Crystal, Symmetry, System, Functional, Remark, Result, expt.
monolayer MoS2 on Mg(10-10), -, -, r2SCAN+rVV10, -, ideal work of separation (unrelaxed) 0.649 J/m²; interfacial spacing 2.36 angstrom; work function Φ of the contact 3.77 eV, -
tetragonal K2Mg2SbBi, "P4mm, no. 99", -, PET-OMat-S (machine-learned potential), -, bulk modulus B_0 20 GPa, -
cubic ScAs(100)/monoclinic CaGa4O7(110) stack, -, -, r2SCAN+rVV10 with HSE06 band edges, this method failed a lab check: a barrier's change between two metals on one substrate, n-type Schottky barrier 0.52 eV; p-type Schottky barrier 3.97 eV, -
AuCl3, P21/c, at 8 GPa, r2SCAN+D3(BJ), -, V/N 20.2 A^3/atom, AuCl3 (P21/c) at ambient pressure: volume 26.81 Å³/atom (diffraction)
RbBaCrO4, Pnma, -, r2SCAN+U shifted to the HSE06 gap, -, computed onset–gap separation (E_onset − E_gap) 0.23 eV; direct-transition absorption onset at α = 10 × 10⁴ cm⁻¹ 4.06 eV; α_dir(589 nm) 0.00 per μm; theoretical maximum power conversion efficiency of a 0.5 μm thick solar cell from direct absorption 8.7 %, -
cubic AgCl(100)/cubic CaS(100) interface, -, -, r2SCAN+rVV10 with HSE06 band edges, -, valence band offset (AgCl relative to CaS) 0.0841 eV; conduction band offset (AgCl relative to CaS) -0.952 eV, -
rhombohedral scandium indium manganese oxide ScInMn2O6, "R3, no. 146", "Ga at the In position, on 1 of 4 sublattice sites", HSE06, doubtful: it includes the strain energy of another functional's geometry, ΔE_sub -0.33 eV, -
Ag2NiAu, P4/mmm, at 6 GPa, r2SCAN, -, lattice constant a 2.798 angstrom; cell parameter along the c axis 7.638 angstrom; mass density 13.09 g/cm^3; mean nearest-neighbour (NN) spacing 2.665 angstrom; distance from silver to the closest atom in its first coordination shell 2.621 angstrom; maximum first-shell bond length around silver 2.885 angstrom, -